{"compound": "K2Li2NpO4", "space_group": "C2/m, monoclinic", "method": "HSE", "calculated least direct gap [eV]": 3.62}
{"compound": "β-SrCN2", "method": "GW (G0W0 from r2SCAN)", "calculated least direct gap [eV]": 6.48, "quasiparticle weight at valence top": 0.80, "quasiparticle weight at conduction bottom": 0.86, "calculated band gap with spin-orbit coupling [eV]": 5.50, "calculated least direct gap with spin-orbit coupling [eV]": 6.48}
{"compound": "Ag2FeGeSe4", "space_group": "Pmn21", "method": "HSE", "calculated least direct gap [eV]": 1.31}
{"compound": "LiFe2Cl6", "space_group": "C2, monoclinic", "method": "HSE", "calculated least direct gap [eV]": 1.95}
{"compound": "NaBaFe2F9", "space_group": "P2_1/c, monoclinic", "method": "HSE", "calculated least direct gap [eV]": 5.27}
{"compound": "SrBiO(BO3)", "space_group": "P2_1/c, monoclinic", "method": "HSE", "calculated least direct gap [eV]": 4.74, "calculated band gap with spin-orbit coupling [eV]": 4.25, "calculated least direct gap with spin-orbit coupling [eV]": 4.31}
{"compound": "K2AcUSe4", "space_group": "P2/m, monoclinic", "method": "r2SCAN+rVV10", "calculated least direct gap [eV]": 0.21, "calculated band gap with spin-orbit coupling [eV]": 0.00}
{"compound": "RbAg3Cd(CN)6", "space_group": "P312, trigonal", "method": "HSE", "calculated least direct gap [eV]": 3.77, "calculated band gap with spin-orbit coupling [eV]": 3.73}
{"compound": "VN3S2Br2", "space_group": "P-1, triclinic", "method": "HSE", "calculated least direct gap [eV]": 1.63, "calculated band gap with spin-orbit coupling [eV]": 1.56}
{"compound": "LiBiSnTe3", "space_group": "P3m1, trigonal", "method": "HSE", "calculated least direct gap [eV]": 0.81, "calculated band gap with spin-orbit coupling [eV]": 0.08, "calculated least direct gap with spin-orbit coupling [eV]": 0.19}
{"compound": "TiBr2", "space_group": "P-3m1, trigonal", "method": "HSEsol", "calculated least direct gap [eV]": 2.52}
{"compound": "Ag2TiTeO6", "space_group": "R3, rhombohedral", "method": "HSE", "calculated least direct gap [eV]": 2.48, "calculated band gap with spin-orbit coupling [eV]": 2.41, "calculated least direct gap with spin-orbit coupling [eV]": 2.44}
{"compound": "SrAc2HfO6", "space_group": "R3", "method": "HSE", "calculated least direct gap [eV]": 5.51, "calculated band gap with spin-orbit coupling [eV]": 5.17, "calculated least direct gap with spin-orbit coupling [eV]": 5.48}
{"compound": "MgSiS3", "space_group": "P2_1/m, monoclinic", "method": "HSE", "calculated least direct gap [eV]": 3.06, "calculated band gap with spin-orbit coupling [eV]": 3.01}
{"compound": "ZnAl2Te4", "space_group": "I-4, tetragonal", "method": "HSE", "calculated least direct gap [eV]": 2.55, "calculated band gap with spin-orbit coupling [eV]": 2.18}
{"compound": "BaGa4Sb2O12", "space_group": "I4/m, tetragonal", "method": "HSE", "calculated least direct gap [eV]": 4.52, "calculated band gap with spin-orbit coupling [eV]": 4.52, "calculated least direct gap with spin-orbit coupling [eV]": 4.52}
{"compound": "Ca3Sn2O7", "space_group": "Cmcm, orthorhombic", "method": "HSE", "calculated least direct gap [eV]": 4.23}
{"compound": "CsLiMnCl6", "space_group": "P312", "method": "HSE", "calculated least direct gap [eV]": 2.39}
{"compound": "Tl3Cd2F7", "space_group": "I4/mmm", "method": "HSE", "calculated least direct gap [eV]": 5.00, "calculated band gap with spin-orbit coupling [eV]": 4.83, "calculated least direct gap with spin-orbit coupling [eV]": 4.83}
{"compound": "LiCd2GaTe4", "space_group": "I-4", "method": "HSE", "calculated least direct gap [eV]": 1.86, "calculated band gap with spin-orbit coupling [eV]": 1.56, "density [g/cm³]": 5.21, "energy above competing phases [meV/atom]": 5}
{"compound": "BaAg4Cu3F12", "space_group": "Im-3, cubic", "method": "HSE", "calculated least direct gap [eV]": 3.12}
{"compound": "FrLiCdSe2", "space_group": "I-4m2, tetragonal", "method": "HSE", "calculated least direct gap [eV]": 2.46, "calculated band gap with spin-orbit coupling [eV]": 2.30, "calculated least direct gap with spin-orbit coupling [eV]": 2.30}
{"compound": "Y2GeO5", "space_group": "C2/c, monoclinic", "method": "HSE", "calculated least direct gap [eV]": 5.87}
{"compound": "Pb3Ga10GeO20", "space_group": "C2/m, monoclinic", "method": "HSE", "calculated least direct gap [eV]": 4.45, "calculated band gap with spin-orbit coupling [eV]": 4.13, "calculated least direct gap with spin-orbit coupling [eV]": 4.23}
{"compound": "CaZnO2", "space_group": "R-3m, rhombohedral", "method": "HSE", "calculated least direct gap [eV]": 4.73, "density [g/cm³]": 4.93, "energy above competing phases [meV/atom]": 117}
{"compound": "spinel Co3S4", "method": "r²SCAN", "calculated least direct gap [eV]": 0.63}
{"compound": "CsTaN2", "space_group": "I-42d, tetragonal", "experiment": "CsTaN2 (Fd-3m): band gap = 2.2 eV (powder, diffuse reflectance)", "method": "HSE", "calculated least direct gap [eV]": 3.26}
{"compound": "SrAu2S4", "space_group": "I4_1/a, tetragonal", "method": "HSE", "calculated least direct gap [eV]": 1.63, "calculated band gap with spin-orbit coupling [eV]": 1.60, "calculated least direct gap with spin-orbit coupling [eV]": 1.69}
{"compound": "InAs3Te6", "space_group": "Cm, monoclinic", "method": "HSEsol", "calculated least direct gap [eV]": 0.90, "calculated band gap with spin-orbit coupling [eV]": 0.47, "density [g/cm³]": 6.41, "energy above competing phases [meV/atom]": 24}
{"compound": "BaN2F", "space_group": "Pmmn, orthorhombic", "method": "HSE", "calculated least direct gap [eV]": 0.22}
{"compound": "Ba2Zr6BCl17", "space_group": "I4/m", "method": "HSE", "calculated least direct gap [eV]": 1.78, "calculated band gap with spin-orbit coupling [eV]": 1.73}
{"compound": "Mg8Se2S13", "space_group": "R3", "method": "HSE", "calculated least direct gap [eV]": 3.35, "density [g/cm³]": 2.81, "energy above competing phases [meV/atom]": 87}